Simulation summary

formula & symmetry & case & theory & remark & result & measured \\
\hline
tetragonal RhNi3Ca2Ge4 & P-4m2, No. 115 & - & DFT (r2SCAN) & - & absorption of a small sphere in water (400 to 700 nm) 25 μm²/μm³; absorption of a small sphere in water (700 to 1350 nm) 4.7 μm²/μm³ & - \\
monoclinic Au3AgSb & C2/c, No. 15 & - & DFT (PBEsol) & - & volume 18.4 Å³/atom & - \\
monoclinic Ga2S3 & - & - & DFT (r2SCAN) & - & magnetic moment 0.00 μB/atom & - \\
InCu2Sn4 & R-3m & on the lattice of AgCu2Sn4 & SevenNet-0 (machine-learned potential) & - & lowest optical phonon at the zone centre (negative if imaginary) 41.90 cm⁻¹ & - \\
tetragonal ZrCrSbO6 & P42nm, No. 102 & absolute temperature 300 K & r2SCAN+U & - & cubic forces at classical thermal displacements percent of harmonic 13; four phonon percent of heat carrying phonons scattering 3; tunnelling percent of conductivity 2 & - \\
monoclinic Ga2NiSc8 & C2/m, No. 12 & - & DFT (r2SCAN) & - & mean Bader charge (Sc) 1.05 e; mean Bader charge (Ni) -3.12 e; mean Bader charge (Ga) -2.64 e & - \\
trigonal Mg3P2 & P-3m1, No. 164 & - & r2SCAN+rVV10 & - & volume 19.3 Å³/atom & Mg3P2 (Pn-3m): volume = 20.75 Å³/atom (diffraction) \\
TiTaMo & C2/m & - & DFT (r2SCAN) & - & electrons per atom (filled shells, Ti 3d) 2.8; band centre from the Fermi level (filled shells, Ti 3d) -1.53 eV; electrons per atom (filled shells, Ta 5d) 4.0; band centre from the Fermi level (filled shells, Ta 5d) -1.93 eV; electrons per atom (filled shells, Mo 4d) 5.4; band centre from the Fermi level (filled shells, Mo 4d) -2.00 eV & - \\
rhombohedral AgInO2(01-12) with a cubic HfC(100) overlayer & - & - & r2SCAN+rVV10 & this method failed a lab check: work of separation & work of separation 2.09 J/m² & - \\
trigonal Hf5K4O12 & P-3m1, No. 164 & - & Boltzmann equation in r2SCAN & - & share of the lattice thermal conductivity that is tunnelling between modes at 300 K by the Boltzmann equation in r2SCAN 13.40 %; ratio of the best direction's lattice thermal conductivity to the worst's at 300 K by the Boltzmann equation in r2SCAN 1.44; lattice thermal conductivity in r2SCAN at 300 K in the worst direction 3.11 W/(m K); mean width of the phonons, as a share of their frequency, at 300 K by the Boltzmann equation in r2SCAN 2.77 %; mean lattice thermal conductivity at 300 K by the Boltzmann equation in r2SCAN 4.01 W/(m K) & - \\
PtTiTe4 & P2/m & - & DFT (r2SCAN) & - & volume 28.9 Å³/atom & - \\
β-Ga2O3 & - & S_O-C_O pair & DFT (r2SCAN) & C_O–S_O(+6) may not be converged; C_O–S_O(+4) may not be converged; the host may rearrange around C_O–S_O(+4); the host may rearrange around C_O–S_O(+6) & transition level above valence band (+6/+4) 0.48 eV & - \\
tetragonal ordered Mg0.5Hg0.5Te & I-42d, No. 122 & external pressure of 2 GPa & hybrid DFT (HSE06) & - & lowest optical phonon at the zone centre (negative if imaginary) 25.18 cm⁻¹ & - \\
rhombohedral Al15Mg2Ca2 & R-3m, No. 166 & - & DFT (r2SCAN) & - & reflectance (450 nm) 81 %; reflectance (550 nm) 80 %; reflectance (633 nm) 79 %; reflectance (650 nm) 78 % & - \\
monoclinic CdZnMg2Te4 & Pm, No. 6 & +1.2% (001) biaxial strain & DFT (r2SCAN) & - & lowest optical phonon at the zone centre (negative if imaginary) 35.77 cm⁻¹; mean electronic relative permittivity 6.125; long-wavelength refractive index (mean over directions) 2.475 & - \\
monoclinic Mn5O8 & C2/m, No. 12 & - & r2SCAN+U, quasi-harmonic to first order & - & mean linear thermal expansion at 300 K by r2SCAN+U 7.1 10⁻⁶/K; mean linear thermal expansion from 300 to 1000 K by r2SCAN+U 8.6 10⁻⁶/K; mean Grüneisen parameter at 300 K by r2SCAN+U 1.11; thermal pressure coefficient at 300 K by r2SCAN+U 3.16 MPa/K & - \\